Computed values

HSEsol run on WMoS4 (space group Cm) finished: calculated smallest direct gap = 2.139 eV [experiment: Mo0.5W0.5S2 (alloy, 2H, P63/mmc): smallest direct gap = 1.94 eV (80 K, reflectance spectroscopy)]
HSE06 hybrid DFT run on ZnPbSn2P3Sb (space group P1), (100) in-plane biaxial strain of +1%, no out-of-plane cell relaxation finished: calculated smallest direct gap = 1.106 eV
DFT-LDA run on magnesium carbodiimide (space group R-3m) finished: calculated smallest direct gap = 4.501 eV
r2SCAN meta-GGA run on Hf3ZrO8 (space group I-42m), (001) in-plane biaxial strain of +2%, no out-of-plane cell relaxation finished: calculated smallest direct gap = 4.797 eV
DSH run on germanium(II) iodide (space group P6_3mc), same cell size and shape as GeAt2 finished: calculated smallest direct gap = 2.995 eV [experiment: unstrained GeI2 (P-3m1): band gap = 2.59 eV (optical measurement)]
LAK run on Ba2TlTaO6 (space group Fm-3m), on the lattice of Ra2TlTaO6 finished: calculated smallest direct gap = 2.505 eV
r2SCAN meta-GGA run on FrZnBi (space group P-6m2), (11-20) surface, 9.4 Å film finished: calculated smallest direct gap = 0.954 eV
DFT (PBEsol) run on zinc monoxide (space group R3m), (11-20) surface plane, film thickness 4.8 Å finished: calculated smallest direct gap = 1.606 eV [experiment: bulk ZnO (P63mc): band gap = 3.2 eV (300 K)]
HSE12 run on Sn3S4Se2 (space group C2/m), -4.5% strain applied along the [010] axis finished: calculated smallest direct gap = 2.011 eV
HSE06 hybrid DFT run on Ba2LiO2F (space group R-3m) finished: calculated smallest direct gap = 4.936 eV
HSE06 hybrid DFT run on SrSb2SnO6 (space group R3), +1.5% strain applied along the [0001] axis finished: calculated smallest direct gap = 4.282 eV
DD-r2SCANH run on TlHSnF6 (space group P1) finished: calculated smallest direct gap = 8.043 eV
DFT (PBEsol) run on silver(I) dicyanamide (space group Cmcm), -1% strain applied along the [001] axis finished: calculated smallest direct gap = 3.033 eV
DD-r2SCANH run on MgZnTe2 (space group P-4m2), -1.2% uniaxial strain along [001] finished: calculated smallest direct gap = 2.803 eV
r2SCAN0 run on Ga7P2As2Sb3 (space group R3m) finished: calculated smallest direct gap = 1.039 eV
DFT (PBEsol) run on BaI4 (space group P-1), (100) surface plane, film thickness 23.0 Å finished: calculated smallest direct gap = 1.569 eV